ZrCo in Pnma was studied in r²SCAN+SOC, where its orbital moment of Zr for a-axis magnetisation equals 0.001 μ_B.

LiCrGe2O6 in P21/c was studied in vdW-DF3-opt2, where its Cr spin magnetic moment m_s equals 2.30 μ_B. Measurements on it find an ordered moment of 2.33 μB (for Cr).

a film of Ni3In on a-HfO2 was studied in r²SCAN with HSE06 band edges (remark: a learned potential made the glass; doubtful), where its Schottky barrier Φ_p equals 3.709 eV.

Within r²SCAN, a film of crystalline W3TiN4 on a-Al2O3 (remark: a learned potential made the glass) is found to have a work function of the separated electrode of 4.889 eV and an unrelaxed W_sep of 1.342 J/m².

orthorhombic CaAg4Si2 in Cmmm, no. 65 was studied in r²SCAN, where its calculated band gap equals 0.00 eV.

Within Stillinger-Weber (force field), rhombohedral Cd4HgS4Se in R3m, no. 160 (remark: without LO-TO splitting) is found to have an ω_max(Γ) of 374 1/cm.

Within r²SCAN+rVV10, rhombohedral Cs3MnZr7Cl20 in R-3c, no. 167 is found to have a ΔE_hull of 3 meV atom⁻¹, an atomization energy per atom of 4.52 eV per atom and a volumetric mass density of 3.61 g/cm^3.

Within r²SCAN, Sc2Cu2Ag in P4/mbm is found to have an energy width ΔE of the hyperbolic window of 0.00 eV and an average interband contribution to Im(ε) in the 800–2500 nm range of 38.

orthorhombic Ba2PaO3N in Immm, no. 71 was studied in r²SCAN, where its nearest-neighbour bond length d(Pa–N) equals 2.19 Å, its nearest-neighbour bond length d(Pa–O) equals 2.22 Å and its nearest-neighbour bond length d(Ba–O) equals 2.57 Å.

Within r²SCAN, α-Sr2Cu(BO3)2 is found to have an effective density of states in the valence band at 300 K of 6.5e+19 cm⁻³, a VB1–VB2 splitting in the spin channel of the VBM of 0.19 eV and an absolute energy difference between the majority- and minority-spin VBMs of 0.74 eV.

HBr phase III in Cmc21, no. 36 was studied in optB86b-vdW, where its E_form equals -0.20 eV per atom.

An O-for-S substitution (O_S) in monoclinic Ge2P2S6 in Pc, no. 7 (site 2a at 0.2 0.07 0.34, in the growth that favours it most) was studied in r²SCAN+rVV10 with HSE06 band edges, where its formation energy in the +2 charge state with the Fermi level at the valence band maximum equals -0.32 eV, its formation energy in the 0 charge state with the Fermi level at the valence band maximum equals 0.51 eV, its formation energy in the -1 charge state with the Fermi level at the valence band maximum equals 3.39 eV and its formation energy in the -2 charge state with the Fermi level at the valence band maximum equals 4.89 eV.

Al on Sn's site in Cu6Zn3Sn3Se4S8 in Cm (site 2a at 0.33 0 0.17, in the growth that favours it most) was studied in r²SCAN with HSE06 band edges, where its defect formation energy with E_F halfway between the VBM and CBM equals 0.37 eV.

monoclinic ZnIn2S4 in P2/m, no. 10 was studied in HSE, where its calculated smallest valence-to-conduction band separation at the same k-point equals 2.57 eV and its calculated energy gap including spin-orbit interaction equals 2.57 eV. In the lab, ZnIn2S4 (hexagonal, P63mc) shows a band gap of 2.4 eV (powder, UV-vis diffuse reflectance). In the lab, ZnIn2S4 (phase not stated) shows a band gap of 2.29 eV.

Within r²SCAN+rVV10, rhombohedral Cm2TeI2 in R-3m, no. 166 is found to have an occupied Te 5p band center relative to the Fermi level of -4.62 eV, an iodine 5p occupation number per atom of 5.2 and an occupied I 5p band center relative to the Fermi level of -4.57 eV.

Within r²SCAN, monoclinic Ag8Zn2Sn in P2/m, no. 10 is found to have a tin 5p occupation number per atom of 3.3 and an occupied Sn 5p band center relative to the Fermi level of -3.03 eV.